Calculated properties

We ran PBE on ScNbBO [Cmcm, orthorhombic] and found that its volume per atom is 11.5 Å³ per atom.

When ordered SrSe$_{0.5}$S$_{0.5}$ [R$\bar{3}$m, rhombohedral] is calculated with HSE06, the formation enthalpy is -2.29 eV/atom.

We ran r2SCAN on InTe [Fm-3m] (-3% biaxial strain in the (111) plane) and found that its phonon resistivity ρ$_{ph}$ perpendicular to c at T = 300 K is 22.61 μΩ·cm, its phonon resistivity ρ$_{ph}$ parallel to c at T = 300 K is 20.37 μΩ·cm, its electron-phonon coupling constant λ is 0.759 and its electron mean free path λ (300 K) is 5.942 nm. When unstrained InTe (cubic rocksalt, Fm-3m) is measured, the electron–phonon coupling constant is 0.63 (by McMillan's formula, specific heat with McMillan formula).

We ran PBEsol+DMFT at 600 K on BeCoO$_{2}$ [I$\bar{4}$2d, tetragonal] (double counting: following, kelvin: 600) and found that its magnetic-ion share of the DMFT DOS at the gap edge where that share is smaller (0 if gapless or if a wide band sets the gap) is 88 % and its site-averaged persistent magnetic moment μ_Co in DMFT is 2.8 μ_B.

When LiOH·H$_{2}$O [Cm, monoclinic] is calculated with r2SCAN+rVV10, the formation enthalpy is -1.33 eV/atom. As measured, LiOH(H2O) (C2/m) has a formation enthalpy of -188.77 kcal/mol (single crystal, 298 K).

We ran revPBE+D3 on rutile SnO2 [P42/mnm] (at 4 GPa) and found that its conduction-band effective mass is 0.15 m0. In experiments on SnO2 (P42/mnm) at ambient pressure, the electron mass is 0.3 m_e (density-of-states).

When RbCo$_{2}$In$_{9}$ [P6/mmm, hexagonal] is calculated with r2SCAN, the volume per atom is 23.7 Å³ per atom.

When VRuSb [F$\bar{4}$3m, cubic] (in the NbRuSb lattice) is calculated with GW (G0W0 from PBE), the calculated lowest direct bandgap is 1.294 eV.

When TlI-type SnS is calculated with HSE06 with spin-orbit coupling, the E$_{g}$,dir − E$_{g}$ (HSE06+SOC) is 0.37 eV and the spin–orbit lowering of the HSE06 gap E$_{g}$ is 0.02 eV.

When orthorhombic SiS2 [Ibam] is calculated with HSE06, the calculated E$_{g}$^dir is 4.23 eV.

We ran PBEsol on VW$_{3}$N$_{4}$ [P$\bar{6}$m2, hexagonal] and found that its lowest q = 0 optical phonon frequency ν$_{opt}$ (minus sign if imaginary) is 82.67 cm-1.

We ran PBEsol on rocksalt RbF [Fm$\bar{3}$m, cubic] (under 3 GPa pressure) and found that its Poisson's ratio from the Hill-averaged bulk and shear moduli is 0.334, its isotropic aggregate V$_{P}$ is 3.915 km s⁻¹, its transverse elastic wave velocity in the polycrystal is 1.954 km s⁻¹ and its Debye characteristic temperature from elastic data is 239.3 K. Experiment gives RbF (Fm-3m) at ambient pressure a Debye temperature of 228 K. Experiment gives RbF (NaCl structure, Fm-3m) at ambient pressure a Poisson's ratio of 0.299 (polycrystal, 298 K, Voigt-Reuss-Hill average of single-crystal constants, from single-crystal elastic constants). Experiment gives RbF (rock salt, Fm-3m) at ambient pressure a longitudinal speed of sound of 3.416 km/s (295 K, Hill average of single-crystal constants, ultrasonic pulse) and a transverse speed of sound of 1.82 km/s (polycrystal).

When RbHgClF$_{2}$ [C2/m, monoclinic] is calculated with HSE06, the calculated E$_{g}$ is 4.02 eV.

When face-centered cubic Ag is calculated with PBE, the ⟨v$_{F}$⟩ is 13.90 10⁵ m/s, the Voigt–Reuss–Hill shear modulus is 27.86 GPa, the VRH Young's modulus is 75.86 GPa, the elastic stiffness coefficient c$_{11}$ is 111.3 GPa, the elastic stiffness coefficient c$_{12}$ is 81.18 GPa and the elastic stiffness coefficient c$_{44}$ is 42.05 GPa. As measured, Ag (Fm-3m) has a shear modulus of 30.3 GPa (fcc), a Young's modulus of 79 GPa (polycrystal, 291 K, worked, static or longitudinal vibrations), a C11 of 124 GPa (single crystal, 300 K), a C12 of 92 GPa (cubic, 298 K) and a C44 of 46.1 GPa (single crystal).

When BaGa$_{2}$Se$_{4}$ [Cccm, orthorhombic] is calculated with r2SCAN, the volumetric mass density is 4.78 g/cm3, the energy relative to the most stable decomposition products is -47 meV per atom and the cohesive energy E$_{c}$ is 3.83 eV/atom. When BaGa2Se4 (Cccm) is measured, the density is 4.78 g/cm³ (SrAl2Se4 type, directly measured density).

When a freestanding sheet of GaTe (double layer, 180° relative rotation, Te facing a hollow of the other layer) is calculated with PET-OMat-S+D3(BJ) (machine-learned potential), the binding energy per unit area between the two layers is 0.302 J m-2.

We ran PET-OMat-S (machine-learned potential) on W$_{6}$PtAg [Pm$\bar{3}$, cubic] and found that its formation enthalpy is 0.29 eV/atom.

When CsCl-type MgY (+0.8% axial strain in the [110] direction) is calculated with PBEsol, the electronic density of states near the Fermi level (within about 0.2 eV) is 1.242 states/eV per atom, the ⟨v$_{F}$⟩ is 2.894 10⁵ m/s, the direction-averaged Drude plasma frequency is 3.778 eV, the (ρλ)_avg over directions is 11.35 10⁻¹⁶ Ω m², the strain energy per atom is 0.338 meV per atom and the uniaxial stress (+ tensile, − compressive) is 0.467 GPa.

When YAgSe2 [R-3m] is calculated with r2SCAN, the volume per atom is 24.1 Å³ per atom.

When ordered Sr$_{0.5}$Ca$_{0.5}$Pd$_{2}$ [F$\bar{4}$3m, cubic] is calculated with r2SCAN, the magnetic moment is 0.00 μB per atom.

When Li$_{2}$HfBr$_{6}$ [C2/m, monoclinic] is calculated with r2SCAN+rVV10, averaged at 300 K, the ⟨m$_{h}$*⟩ is 1.64 m0.

We ran PBE on CdAg [Pm-3m] (on the lattice of MgAg) and found that its electronic density of states near the Fermi level (within about 0.2 eV) is 0.245 states/eV per atom, its ⟨v$_{F}$⟩ is 14.71 10⁵ m/s, its Voigt–Reuss–Hill shear modulus is 21.55 GPa, its VRH Young's modulus is 60.06 GPa, its elastic stiffness coefficient c$_{11}$ is 98.65 GPa and its elastic stiffness coefficient c$_{12}$ is 91.56 GPa.

When GaAlBP$_{3}$ [P3m1, trigonal] is calculated with LAK, the orientationally averaged effective hole mass (harmonic average) is 0.304 m0.

When TiWRuCu [P4mm] is calculated with r2SCAN, the lattice parameter a is 3.123 angstrom, the length of lattice vector c is 5.871 angstrom, the volumetric mass density is 11.49 g/cm3 and the average nearest-neighbor distance ⟨d$_{NN}$⟩ is 2.588 angstrom.

When ScPS$_{4}$ [C2/m, monoclinic] is calculated with r2SCAN+rVV10, the calculated E$_{g}$ is 1.70 eV.

When galena (PbS) [Fm$\bar{3}$m, cubic] (under 2 GPa pressure) is calculated with LDA, the volume per atom is 24.1 Å³ per atom. Experiment gives PbS (Fm-3m) at ambient pressure a volume of 26.06 Å³/atom (250 K, diffraction).

We ran PET-MAD-S 1.6 (machine-learned potential) on B$_{2}$AsSb [P$\bar{4}$m2, tetragonal] (biaxially strained by +3.6% in the (001) plane, cell otherwise fixed) (remark: without LO-TO splitting) and found that its top zone-centre optical mode is 636 cm-1.

We ran r2SCAN on Nb$_{2}$Be [I4/mcm, tetragonal] and found that its magnetic moment is 0.00 μB per atom.

We ran HSE06@PBE on HfZr3S8 [P1] (-1.6% uniaxial strain along [100]) and found that its calculated E$_{g}$ is 1.65 eV.

We ran PBEsol on rutile MgF2 [P42/mnm] (+2% uniaxial strain along [001]) and found that its lattice parameter a is 4.615 angstrom, its length of lattice vector c is 3.125 angstrom, its volumetric mass density is 3.109 g/cm3, its average nearest-neighbor distance ⟨d$_{NN}$⟩ is 1.984 angstrom, its smallest first-neighbour distance of fluorine is 1.984 angstrom and its first-shell F bond distance (max.) is 2.019 angstrom. In the lab, unstrained MgF2 (P42/mnm) shows a density of 3.18 g/cm³ (Irtran 1). In the lab, unstrained MgF2 (rutile, P42/mnm) shows a = 4.66 Å.

When Na$_{4}$In$_{2}$H [Pmmn, orthorhombic] is calculated with r2SCAN+rVV10, the magnetic moment is 0.00 μB per atom.

When Pb2ScSbO6 [R3] is calculated with HSE06, the calculated E$_{g}$ is 4.23 eV.